DFT results

Calculations on BaHgS2 (Pmc21) with r2SCAN yield a lattice constant a of 4.251 Å, a unit-cell edge length b of 14.477 Å and a c lattice constant of 7.398 Å. When it is measured, a = 4.217, b = 14.409, c = 7.335 Å (296 K, diffraction, on the paper's own axes).

Calculations on a Pb substitutional on Nb in A15 Nb3Al (Pm-3n) (on 1 of 24 sublattice sites) with r2SCAN yield a lattice constant a of 5.207 Å, a mean dopant–neighbour distance over the 14 closest atoms of 3.107 Å and a change in average atomic volume of 1.393 %.

With r2SCAN, we obtain for Fe4Co2PtNi3 (Amm2) a lattice constant a of 3.465 Å, a unit-cell edge length b of 3.694 Å, a c lattice constant of 18.28 Å, a ρ of 10.11 g cm⁻³ and a mean nearest-neighbour (NN) spacing of 2.489 Å.

With PBEsol, we obtain for CaHfAg2Sb4 (P4mm) a lattice constant a of 4.252 Å and a c lattice constant of 10.12 Å.

Calculations on Co7In (Fm-3m) with PBEsol yield a lattice constant a of 7.162 Å, a ρ of 9.536 g cm⁻³, a mean nearest-neighbour (NN) spacing of 2.532 Å, a minimum first-shell distance around In of 2.532 Å and a longest In bond length in the first coordination shell of 2.532 Å.

With PBE+D3, we obtain for LaCuOS (P4/nmm) a lattice constant a of 3.954 Å and a c lattice constant of 8.388 Å. Experimentally, it has a = 3.996, c = 8.517 Å (diffraction).

Calculations on AlSiTe3 (C2/m) with r2SCAN+rVV10 yield a lattice constant a of 6.855 Å, a unit-cell edge length b of 11.88 Å, a c lattice constant of 7.531 Å, a ρ of 4.972 g cm⁻³, a mean nearest-neighbour (NN) spacing of 2.530 Å and a β angle of the conventional unit cell of 107.5 degrees.

Calculations on Tl2Cd2(SO4)3 (P213) with r2SCAN yield a lattice constant a of 10.408 Å. In experiments on it, a = 10.374 Å (diffraction).

Calculations on Mg3IrO6 (R-3) (biaxially strained by -1% in the (0001) plane) with r2SCAN yield a lattice constant a of 8.492 Å, a c lattice constant of 10.24 Å, a ρ of 5.625 g cm⁻³, a mean nearest-neighbour (NN) spacing of 1.952 Å, a minimum first-shell distance around Mg of 1.998 Å and a longest Mg bond length in the first coordination shell of 2.187 Å.

With r2SCAN, we obtain for Ca3SnGe5P6 (Cm) a lattice constant a of 6.686 Å, a unit-cell edge length b of 11.59 Å, a c lattice constant of 8.601 Å, a ρ of 4.063 g cm⁻³, a mean nearest-neighbour (NN) spacing of 2.585 Å and a β angle of the conventional unit cell of 105.0 degrees.

Calculations on a Be substitutional on Mg in Mg2PN3 (Cmc21) (on 1 of 16 sublattice sites) with HSE06 yield a lattice constant a of 9.616 Å, a unit-cell edge length b of 5.590 Å, a c lattice constant of 4.719 Å, a mean dopant–neighbour distance over the 4 closest atoms of 1.877 Å and a change in average atomic volume of -1.641 %.

Calculations on LiZrSe2 (P-3m1) with r2SCAN yield a lattice constant a of 3.746 Å, a c lattice constant of 6.662 Å, a ρ of 5.253 g cm⁻³, a mean nearest-neighbour (NN) spacing of 2.729 Å and a Zr–neighbour distance averaged over the 6 closest atoms of 2.731 Å.